Simulation summary

formula  space group  theory  formation energy from the elements [eV per atom]  experimental value
spessartine (Mn3Al2Si3O12)  -  r²SCAN+U  -2.90  formation enthalpy -5695 kJ/mol (polycrystal)
NaGeAs  P63mc  r²SCAN+rVV10  -0.35  -
CrSi2B2  Pnnm  PBE  0.03  -
Ti2TaRu3  P4/mmm  r²SCAN  -0.70  -
KNaAl2S4  C2  HSEsol  -1.36  -
Al3BN4  P-43m  TPSS  -1.19  -
CsFeO2  I-42d  r²SCAN+rVV10  -1.84  -
Ca2Tl5Bi  I4/mmm  r²SCAN  -0.34  -